DFT results

r²SCAN predicts that Mn$_6$N (manganese nitride) (P$\bar{3}$1m) has a volume per atom of 10 Å3/atom.
r²SCAN predicts that PbAlO(AsO$_4$) (C2/c) has a volume per atom of 12 Å3/atom.
r²SCAN gives AgCuTlInSe$_4$ (I$\bar{4}$) a volume per atom of 27 Å3/atom.
r²SCAN gives cubic Laves phase TaCo$_2$ a volume per atom of 13 Å3/atom. In experiments on it, the volume is 12.59 Å³/atom (diffraction).
r²SCAN gives intermetallic Sc$_5$Pd$_6$Ga (Immm) a volume per atom of 17 Å3/atom.
HSE06+D3 predicts that In4Se5S3 (Cm) (Cm order with 40% unlike pairs) has a volume per atom of 25 Å3/atom.
SOGGA11 predicts that La2Cu3Ge (Pmm2) has a volume per atom of 22 Å3/atom.
HSE06 predicts that Na$_2$CoS$_2$ (sodium cobalt sulfide) (Ibam) (remark: doubtful: it relaxed to a cell whose proportions differ from the given one's by over 8%) has a volume per atom of 21 Å3/atom.
r2SCAN+rVV10 gives ordered Rb$_{0.75}$K$_{0.25}$Br (Cmmm) a volume per atom of 39 Å3/atom.
r²SCAN gives intermetallic Ta$_6$Nb$_5$Ir (Immm) a volume per atom of 18 Å3/atom.
PET-OMat-S (machine-learned potential) predicts that LaAuCuGaSn (P4/nmm) (1/1 superlattice) has a volume per atom of 22 Å3/atom.
r²SCAN predicts that Hf2GeN4 (Pmma) has a volume per atom of 12 Å3/atom.
r2SCAN+rVV10 predicts that K4InNp3S8 (R-3m) has a volume per atom of 26 Å3/atom.
r²SCAN gives CuScSe$_2$ (copper scandium selenide) (C2/m) a volume per atom of 21 Å3/atom.
PBEsol gives CdNb$_2$O$_6$ (cadmium metaniobate) (Pbcn) a volume per atom of 12 Å3/atom.
r2SCAN+rVV10 predicts that ordered KHg$_{0.5}$Zn$_{0.5}$Br$_3$ (R3) has a volume per atom of 32 Å3/atom.